orthorhombic LuScS$_{2}$BrCl (space group Pmm2); rVV10; formation energy from the elements: -2.2 eV atom⁻¹
tetragonal IrAuZn (space group P4/nmm); r²SCAN; resistivity × MFP, worst axis: 21.5 ×10⁻¹⁶ Ω m²
CaLaCo4Ge4 (space group P4/mmm), (103) surface; r²SCAN; E$_{vac}$ − E$_{F}$: 3.9 eV
Sr3Hg2 (space group P4/mbm); r²SCAN; daylight transmittance of a 10 nm film: 46 %; bandwidth of hyperbolic dispersion: 0.00 eV; mean imaginary part of the interband dielectric function from 800 to 2500 nm: 38
Np2Pd2In (space group P4/mbm), 237Np Mössbauer spectrum; r²SCAN; isomeric shift of Np referred to NpAl$_{2}$: 3 mm/s
Ba2In2O5 (space group Ima2), +0.5% biaxial strain in the (001) plane; GGA-PBEsol; E$_{strain}$: 0.419 meV per atom; average in-plane stress (tensile positive): 0.903 GPa
triclinic silica (space group P1); r²SCAN; energy offset between the first and second valence bands: 0.01 eV
tetragonal MnPdCuAu (space group I$\bar{4}$m2); r²SCAN; density of states at the Fermi level with spin-orbit coupling: 0.24 per eV per atom
V6O7F5 (space group P1); r2SCAN+U; effective density of states in the valence band at 300 K: 2.6e+20 cm^-3; spacing between the uppermost valence band and the next one of like spin: 0.09 eV; magnitude of the VBM offset between spin channels: 2.30 eV
2H-lead iodide; rev-vdW-DF2 (remark: without LO-TO splitting); maximum zone-center phonon frequency (no LO-TO splitting): 111 1/cm; vs experimental value: PbI2 (layered hexagonal, P-3m1): highest zone-centre phonon = 94.1 cm⁻¹ (film, 300 K, Raman)
germanium, Ta at an interstitial site (Ta$_{\mathrm{i}}$), in the growth environment that most promotes this defect; r2SCAN with HSE06 band edges; formation energy at the VBM for charge state +3: 4.54 eV; formation energy at the VBM for charge state +2: 4.33 eV; formation energy at the VBM for charge state +1: 4.45 eV; formation energy at the VBM for charge state 0: 5.00 eV; formation energy at the VBM for charge state -1: 6.64 eV; formation energy at the VBM for charge state -2: 7.13 eV
tetragonal Rh$_{5}$Ga$_{4}$Sn (space group P4/mmm); r²SCAN; colour parameter L*: 74; CIELAB red-green coordinate a*: -2; yellowness (b*): 0.00; C*$_{ab}$: 2
C14H32I4P2Se2 (space group P-1); r2SCAN+rVV10; theoretical minimum direct band gap: 2.02 eV; theoretical E$_{g}$ (with SOC): 1.94 eV
orthorhombic CaZr$_{2}$TeO$_{8}$ (space group Cmmm), Ho substituting for Ca (Ho$_{\mathrm{Ca}}$), in the growth environment that most promotes this defect; r2SCAN with HSE06 band edges; energy of defect formation with the Fermi level at the gap centre: -0.09 eV
YCu$_{5}$ on an AlAs(110) substrate; r²SCAN; γ$_{int}$: 0.45 J m⁻²
Sc2Cu3In2 (space group R-3m); MACE-MPA-0 (machine-learned potential); lowest Γ-point phonon frequency excluding acoustic modes (imaginary reported as negative): 59.51 1/cm
tetragonal NiPt$_{6}$Zn (space group P4/mmm); r²SCAN; Ni 3d contribution to N(E$_{F}$) in states per eV per Ni atom: 2.16; Pt 5d contribution to N(E$_{F}$) in states per eV per Pt atom: 0.97; Zn 3d contribution to N(E$_{F}$) in states per eV per Zn atom: 0.010
tetragonal MnFe (space group P4/mmm); r²SCAN; ε$_{2}$^inter(0.5 eV): 23; ε$_{2}$^inter(0.75 eV): 30; ε$_{2}$^inter(1 eV): 30; ε$_{2}$^inter(1.25 eV): 28; ε$_{2}$^inter(1.5 eV): 28; ε$_{2}$^inter(2 eV): 29
hexagonal Zr$_{4}$C$_{2}$SeS (space group P$\bar{6}$m2); r²SCAN; bulk modulus K: 166 GPa
monoclinic PZT 60/40 (space group Cm); r²SCAN (remark: without LO-TO splitting); maximum zone-center phonon frequency (no LO-TO splitting): 804 1/cm
LiN3 (space group C2/m); rSCAN; theoretical band gap: 4.1 eV
LaTcO4Cl (space group C2/m); r²SCAN; Tc quadrupolar coupling magnitude: 42.9 MHz; highest Tc NQR frequency: 7.03 MHz; electric field gradient V$_{zz}$ at Cl: 2.44 ×10²¹ V/m²; quadrupole asymmetry parameter for chlorine: 0.11; Cl quadrupolar coupling magnitude: 4.82 MHz; highest Cl NQR frequency: 2.41 MHz
tetragonal LaCr$_{4}$C$_{4}$ (space group I4/m); r²SCAN; shear modulus of elasticity: 93.2 GPa; E-modulus: 238 GPa; negative ratio of transverse to axial strain: 0.28; density ρ: 6.31 g/cc; bulk modulus B: 175 GPa; universal elastic anisotropy index: 0.47
monoclinic SrMgPO$_{4}$F (space group C2/c); r²SCAN (remark: doubtful); hole effective mass (harmonic mean over directions): 2.736 m_e
triclinic C$_{19}$H$_{16}$N$_{2}$ (space group P$\bar{1}$); r2SCAN+rVV10; average electron effective mass: 2.80 m_e
Hf2Ti3ZrN6 (space group P-3m1); HSE; electronic density of states near the Fermi level (within about 0.4 eV): 0.323 states/eV per atom
hexagonal Ti$_{4}$RhC$_{2}$Se (space group P$\bar{6}$m2); r²SCAN; ε$_{2}$^inter(3 eV): 18; ε$_{2}$^inter(5 eV): 11
BaSr3Si2 (space group Pmc21), at 600 K; r²SCAN; cubic force at classical thermal amplitudes (% of harmonic): 26; 100 × τ$_{4ph}$⁻¹/τ$_{total}$⁻¹ for heat-carrying modes: 21; wave-like tunneling share of κ$_{L}$ in percent: 30
manganese iridium bromide (MnIrBr6) (space group No. 162); r2SCAN+U+rVV10; C$_{abs}$/V of a small sphere in water (400–700 nm): 4.1 μm²/μm³; C$_{abs}$/V of a small sphere in water (700–1350 nm): 4.7 μm²/μm³
NaYI4 (space group P2/m); r2SCAN+rVV10; theoretical band gap: 2.7 eV
cubic quadruple perovskite PbMn$_{7}$O$_{12}$; r2SCAN+U; 11 component of the elastic stiffness tensor in Voigt notation: 294 GPa; 12 component of the elastic stiffness tensor in Voigt notation: 147 GPa; 44 component of the elastic stiffness tensor in Voigt notation: 72.0 GPa
trigonal TiTaSbO$_{6}$ (space group P$\bar{3}$1c); r²SCAN; electron density-of-states effective mass: 2.4 m_e; effective density of states in the conduction band at 300 K: 9.1e+19 cm^-3; energy of the next conduction band above the lowest one: 0.18 eV; effective mass of holes: 0.50 m_e; effective hole mass for density of states calculations: 0.48 m_e; effective density of states in the valence band at 300 K: 8.5e+18 cm^-3